Calculated properties

Calculations on C4H2N2O4 in P212121 with r2SCAN+rVV10 shifted to the HSE06 gap yield a refractive index for 589 nm light polarised parallel to the a-axis of 1.90, a refractive index along the b axis at 589 nm of 1.89 and a c-axis refractive index at 589 nm of 1.65. Calculations on electrons in Lu2ZnO4 in C2/m with r2SCAN + SOC yield a (S²σ/τ)_max at T = 300 K of 2.9 ×10¹⁰ W/(m K² s), a (S²σ/τ)_max at T = 600 K of 7.8 ×10¹⁰ W/(m K² s) and a (S²σ/τ)_max at T = 900 K of 13 ×10¹⁰ W/(m K² s). Calculations on the (001) surface of α-BaCu2Se2 (10.6 Å thin film) with HSE06 yield a surface energy σ of 0.57 J/m^2. With r²SCAN, we obtain for the (31-2) surface of Co3Ni8 in C2/m a vacuum work function of 4.95 eV. With r²SCAN, we obtain for LaNiCuGa2 in P4/nmm a Re(ε) at 633 nm of -6.3 and an imaginary permittivity ε″ at 633 nm of 16. Calculations on hcp zinc with r²SCAN (remark: metallic, and in good metals electrons carry most of the heat) yield an electronic contribution to the thermal conductivity at 300 K (Wiedemann–Franz law) of 120 W/mK, a Pugh's ductility index (B/G) of 1.80, a longitudinal acoustic velocity of 4.29 km/s, a transverse sound velocity of 2.42 km/s, a mean sound velocity vm of 2.69 km/s, a Debye temperature (ΘD) of 330 K and a minimum lattice thermal conductivity of 0.86 W/mK. In the lab, it shows a longitudinal speed of sound of 4200 m/s, a transverse speed of sound of 2410 m/s (from measured elastic properties), a mean speed of sound of 2.708 km/s (Debye average of CRC Handbook measured speeds) and a Debye temperature of 234 K (hexagonal). Calculations on Ca5AgGa4 in P4/mmm with r²SCAN yield a N_3d(EF) of Ca in states/(eV·Ca atom) of 0.34, a N_4d(EF) of Ag in states/(eV·Ag atom) of 0.027, a N_4s(EF) of Ga in states/(eV·Ga atom) of 0.039 and a N_4p(EF) of Ga in states/(eV·Ga atom) of 0.50. With r2SCAN+rVV10, we obtain for Sr6N2Te3 in I4/mmm a vibrational free energy F_vib at T = 50 K of 27 meV per atom, a vibrational free energy F_vib at T = 100 K of 21 meV per atom, a vibrational free energy F_vib at T = 200 K of -3 meV per atom, a vibrational free energy F_vib at T = 298 K of -39 meV per atom, a vibrational free energy F_vib at T = 600 K of -191 meV per atom and a vibrational free energy F_vib at T = 1000 K of -451 meV per atom. With r²SCAN, we obtain for Ti6AlSn in P-6m2 an ε2^inter(0.5 eV) of 85, an ε2^inter(0.75 eV) of 53, an ε2^inter(1 eV) of 43, an ε2^inter(1.25 eV) of 30, an ε2^inter(1.5 eV) of 23 and an ε2^inter(2 eV) of 26. Calculations on electron carriers in SrBiS2F in P4/nmm with HSE06 + SOC yield a Seebeck coefficient (1e+18 cm⁻³ doping, 300 K) of -482 μV K⁻¹, a Seebeck coefficient (1e+19 cm⁻³ doping, 300 K) of -284 μV K⁻¹, a Seebeck coefficient (1e+20 cm⁻³ doping, 300 K) of -97 μV K⁻¹ and a Seebeck coefficient (1e+21 cm⁻³ doping, 300 K) of -16 μV K⁻¹. With HSE06, we obtain for (ClF2)(AsF6) (difluorochloronium hexafluoroarsenate) in C2/c a calculated Eg (direct) of 5.77 eV and a calculated Eg (with SOC) of 5.71 eV. Calculations on Gd5As2O10I in C2/m with r²SCAN yield a mean atomic volume of 15.5 Å^3/atom.